- wurtzite beryllium sulphide [P6₃mc]: PBEsol V/N 14.2 Å³/atom
- BaLa₂Zn₃ [P4/mmm]: r2SCAN V/N 28.6 Å³/atom
- Cs2(OH)At [P21/m]: r²SCAN+rVV10 V/N 34.7 Å³/atom
- C₂₂H₂₈Br₂N₄O₂PtS₂ [P1̄]: r²SCAN+rVV10 V/N 10.2 Å³/atom
- Ba₃Pa₂O₅N₂ [I4/mmm]: r2SCAN V/N 18.6 Å³/atom
- Ba2Ir4In13 [Cmc21]: r2SCAN V/N 23.8 Å³/atom [measured: volume 23.47 Å³/atom (293 K, diffraction)]
- Ca₆Mg₂N [Fm3̄m]: PET-OMAD-S (machine-learned potential) V/N 29.6 Å³/atom
- magnesium orthovanadate (Mg₃V₂O₈) [Cmce]: r²SCAN+rVV10 V/N 10.9 Å³/atom
- WCo3In2 [P4/mmm]: HSE06 V/N 13.9 Å³/atom
- CeTh₅N₆ [C2/m]: r2SCAN V/N 17.2 Å³/atom
- Pt₉Ga₂Sn [P4/mmm]: r2SCAN V/N 15.4 Å³/atom
- LiZn₂ReN₄ [Pmn2₁]: r2SCAN V/N 12.1 Å³/atom
- Sc₅Se₆ [C2/m]: r2SCAN V/N 21.9 Å³/atom
- Ta₂Si₃C₄Ge [I4̄m2], -4.5% (110) biaxial strain: PET-OMat-S (machine-learned potential) V/N 13.4 Å³/atom
- NaCdI₃ [R3̄], -2% (0001) biaxial strain: HSE06 V/N 36.4 Å³/atom
- YMnCoSi₂ [P4/nmm]: r2SCAN V/N 15.5 Å³/atom
- YSc₂In₂N₅ [R3̄m]: r2SCAN V/N 12.6 Å³/atom
- fct iron platinum: revTPSS V/N 13.5 Å³/atom [measured: volume 13.70 Å³/atom (diffraction)]
- La₄NiPt₃Sn₂ [Cm], +2% (010) biaxial strain: SevenNet-l3i5 (machine-learned potential) (remark: doubtful: it relaxed to a cell whose proportions differ from the given one's by over 8%) V/N 25.1 Å³/atom
- rubidium niobate (RbNbO₃) [R3m]: PBEsol V/N 13.4 Å³/atom [measured: RbNbO3 (P-1): volume 17.27 Å³/atom (diffraction)]
- K₂InP₂S₇ [C2/m]: r²SCAN+rVV10 V/N 25.3 Å³/atom [measured: volume 25.31 Å³/atom (100 K, diffraction)]
- LaY(BF4)6 [R-3]: r2SCAN V/N 14.7 Å³/atom
- FrMnBr₃ [P6₃/mmc]: r²SCAN+U+rVV10 V/N 32.9 Å³/atom
- SrMgTe₂ [I4̄2d]: HSE06 V/N 36.6 Å³/atom